Calculated properties

| compound | space group | measured | theory | volume per atom [Å^3/atom] |
|---|---|---|---|---|
| Na | P63/mmc | volume = 37.81 Å³/atom (5 K, diffraction) | EAM (force field) | 43 |
| BeIrSr | Imma, #74 | - | DFT-r2SCAN | 18 |
| CsPtF6 | R-3m | - | DFT-r2SCAN | 18 |
| W₂Ta | I4/mmm, #139 | - | DFT-PBEsol | 16 |